Computed values

crystal; symmetry; case; functional; remark; result; experiment
PNO; Cc; -; DD-r2SCANH; -; calculated VBM–CBM gap 8.51 eV; -
GdCo4B4; P42/nmc; -; r²SCAN; -; "number of electrons in occupied 2p states per B atom 2.6; occupied B 2p band center relative to the Fermi level -4.51 eV"; -
Ca2Mg3Au9; C222; -; r²SCAN; -; "imaginary part of the interband dielectric function at 3 eV 6.4; imaginary part of the interband dielectric function at 5 eV 4.8"; -
PbTe (lead telluride); P6_3/mmc; -; r²SCAN; without LO-TO splitting; highest phonon wavenumber at q = 0 (without LO–TO splitting) 108 1/cm; PbTe (Fm-3m): highest zone-centre phonon 31.7 cm⁻¹ (a transverse optical mode, at 300 K)
Ca2VO3; Immm; -0.8% uniaxial strain along [010]; HSE06; -; "maximum first-shell O–neighbour separation r_max 2.410 Å; mean lateral strain ε_lat 0.145 %"; -
CsDyS2; P6_3/mmc; -; r2SCAN+rVV10; -; "square root of the per-axis mean-square displacement (MSD) of Cs at 0 K 0.044 Å; square root of the per-axis mean-square displacement (MSD) of Dy at 0 K 0.034 Å; square root of the per-axis mean-square displacement (MSD) of S at 0 K 0.052 Å"; -
CaLaC; C2/m; -; r²SCAN; the magnetic order is undecided; "maximum local moment m_max 0.10 μB; saturation magnetisation μ_0M_s 0.07 T; abs(P(E_F)) 17 %"; -
K2Cd3O4; C2/c; -; HSE06; -; "calculated direct band gap 2.09 eV; calculated energy gap including spin-orbit interaction 2.09 eV"; -